Crystal; Space group; System; Functional; Remark; Result; observed
SnTiO4; I-4m2; p-type transport; HSE06 with spin–orbit coupling; -; "Seebeck coefficient at 900 K and a carrier concentration of 1e+18 cm⁻³ 850 uV/K; Seebeck coefficient at 900 K and a carrier concentration of 1e+19 cm⁻³ 651 uV/K; Seebeck coefficient at 900 K and a carrier concentration of 1e+20 cm⁻³ 453 uV/K; Seebeck coefficient at 900 K and a carrier concentration of 1e+21 cm⁻³ 256 uV/K"; -
NiBaN; P42/mmc; -; DFT-HSE06; -; calculated energy gap 0.0 eV; -
Fe5Ge; P4/mmm; -; DFT-r2SCAN; -; bulk modulus B0 156 GPa; -
PaCe3Tl3S8; R-3m; -; r2SCAN+rVV10; -; "Pa–S nearest-neighbor distance 2.74 Å; Ce–S nearest-neighbor distance 2.85 Å; Tl–S nearest-neighbor distance 3.24 Å"; -
α-molybdenum trioxide; -; -; r2SCAN+rVV10; -; "unit-cell edge length a 13.766 Å; unit-cell parameter b 3.677 Å; cell length c 3.907 Å"; a = 13.856, b = 3.698, c = 3.962 Å (diffraction, on the paper's own axes)
non-crystalline boron-carbon-nitrogen (75 at.% B, 9 at.% C and 16 at.% N, ρ = 2.434 g/cm³); -; -; r2SCAN+rVV10; a learned potential made the glass; "Young's modulus E 338.061 GPa; average coordination number 4.657; average bond length 1.697 Å; formation energy per atom (E_form) -0.087 eV atom⁻¹; hydrostatic pressure P -2.839 GPa"; -
BaIn2P2; P21/m; electrons; r2SCAN with spin–orbit coupling; The undoped crystal's own electrons and holes change the coefficient by 10 μV/K or more up to 10¹⁸ per cm³ at 900 K, and the second set's often at heavier doping and lower temperature too. Those values hang on the gap, and on giving electrons and holes the same relaxation time. r2SCAN usually makes a gap too narrow. HSE06 gives these bands a gap of 0.96 eV; "Seebeck coefficient at 300 K and a carrier concentration of 1e+18 cm⁻³ -400 uV/K; Seebeck coefficient at 300 K and a carrier concentration of 1e+19 cm⁻³ -208 uV/K; Seebeck coefficient at 300 K and a carrier concentration of 1e+20 cm⁻³ -69 uV/K"; -
PdRhLa2; Amm2; -; PET-OMat-S (machine-learned potential); -; bulk modulus B0 69 GPa; -
Ag6RaCl8; R-3; -; r2SCAN+rVV10; -; "silver 4d occupation number per atom 9.9; band center ε_4d − E_VBM of occupied Ag states -2.01 eV; chlorine 3p occupation number per atom 5.6; band center ε_3p − E_VBM of occupied Cl states -2.80 eV"; -
lithium hydride; P63/mmc; -; DFT-HSE06; -; calculated smallest valence-to-conduction band gap at the same k-point 4.093 eV; -
SrCl2F8; I422; -; r2SCAN shifted to the HSE06 gap; -; "direct-transition absorption onset at α = 1 × 10⁴ cm⁻¹ 5.65 eV; calculated optical absorption onset relative to Eg 0.25 eV; direct-transition absorption onset at α = 10 × 10⁴ cm⁻¹ 6.39 eV; α_dir(589 nm) 0.00 per μm; maximum theoretical PV efficiency for a 0.5-micrometer-thick absorber (direct absorption only) 0.0 %"; -
PdRhSrSb2; P4/nmm; -; DFT-r2SCAN; -; "rhodium 4d occupation number per atom 8.6; occupied Rh 4d band centre relative to EF -2.62 eV; palladium 4d occupation number per atom 9.4; occupied Pd 4d band centre relative to EF -3.49 eV; antimony 5s occupation number per atom 1.7; occupied Sb 5s band centre relative to EF -9.92 eV"; -
MnPb4Se2Te3; I4mm; -2.4% biaxial strain parallel to (001); WC; not the ground state; magnetization M 0.5 μB/atom; -
NaLa2(CO3)3F; P-6m2; -; DFT-r2SCAN; -; "highest linear electro-optical (Pockels) coefficient 4.01 pm/V; maximum n³r 22.8 pm/V; largest electro-optic n³r normalised to the permittivity along the field 2.06 pm/V"; -
GaZn3Ir2Ca2; Cm; -; DFT-r2SCAN; -; DOS(EF) (with SOC) 0.39 per eV per atom; -
Ni3La4O12; C2/m; -; DFT-r2SCAN; -; magnetization M 0.0 μB/atom; -
CdY2N; Cmcm; -; DFT-r2SCAN; -; ΔHf -1.1 eV atom⁻¹; -
PdNb2S5; C2/m; -; DFT-r2SCAN; -; "elastic tensor component C11 74.9 GPa; elastic tensor component C12 32.7 GPa; elastic tensor component C13 19.5 GPa; elastic tensor component C22 205 GPa; elastic tensor component C23 42.8 GPa; elastic tensor component C33 165 GPa"; -
Ta5Mn4Pd; P4/mmm; -; DFT-r2SCAN; -; maximum ρλ over the transport axes 55.9 ×10⁻¹⁶ Ω m²; -
tetravanadium heptoxide; P-1; -; r2SCAN+U shifted to the HSE06 gap; -; "calculated optical absorption onset relative to Eg 0.13 eV; direct-transition absorption onset at α = 10 × 10⁴ cm⁻¹ 1.85 eV; α_dir(589 nm) 20 per μm; maximum theoretical PV efficiency for a 0.5-micrometer-thick absorber (direct absorption only) 26.7 %"; -
Mn5Ba6OS15; C2221; -; DFT-r2SCAN; -; "average Bader volume of Ba 25.8 Å³; average Bader volume of Mn 8.9 Å³; average Bader volume of O 14.1 Å³; average Bader volume of S 26.3 Å³"; -
antimony arsenide; R3m; -; AM05; -; "unit-cell edge length a 4.052 Å; cell length c 10.592 Å"; a = 4.066, c = 10.889 Å (single crystal, 295 K, single-crystal X-ray diffraction)
SrPdF6; R-3m; -; DFT-PBEsol; -; "mean clamped-ion dielectric constant 3.118; zero-frequency electronic refractive index (directional average) 1.766; ne − no 0.144"; -
CaAg2SiF8; P2/m; -; DFT-r2SCAN; -; "average Bader volume of Ag 20.3 Å³; average Bader volume of Ca 12.6 Å³; average Bader volume of Si 2.3 Å³; average Bader volume of F 14.0 Å³"; -
MnSbSe4; P2/m; -; r2SCAN+rVV10; -; "manganese 3d occupation number per atom 5.4; occupied Mn 3d band centre relative to EF -3.55 eV; antimony 5s occupation number per atom 1.7; occupied Sb 5s band centre relative to EF -9.61 eV; antimony 5p occupation number per atom 2.6; selenium 4p occupation number per atom 4.4"; -
C16Co2F24Se8; P-1; -; rVV10; -; bulk modulus B0 14 GPa; -
non-crystalline Si-Sc-Ta-O (cation ratio Si:Sc:Ta = 73:20:7); -; -; DFT-r2SCAN; a learned potential made the glass; formation energy per atom (ΔEf) -3.038 eV atom⁻¹; -
strontium thioaluminate; I422; -; DFT-r2SCAN; -; ε(0) 9; -
Sn2Au4Y; R-3m; -; DFT-r2SCAN; elastically unstable; "elastic tensor component C11 123 GPa; elastic tensor component C12 90.0 GPa; elastic tensor component C13 73.5 GPa; elastic tensor component C33 85.2 GPa; elastic tensor component C44 -1.1 GPa; elastic tensor component C14 -0.4 GPa"; -
ordered BeSiAs1.5P0.5; C2; -; DFT-r2SCAN; -; highest polar LO phonon frequency 575 cm-1; -
C14H14MnN2O5S2; C2/c; -; DFT-HSE06; -; calculated Eg (direct) 3.43 eV; -
NaLiRuF6; C2/c; -; DFT-r2SCAN; -; "⟨q_Bader⟩(Na) 0.92 e; ⟨q_Bader⟩(Li) 0.92 e; ⟨q_Bader⟩(Ru) 2.21 e; ⟨q_Bader⟩(F) -0.67 e"; -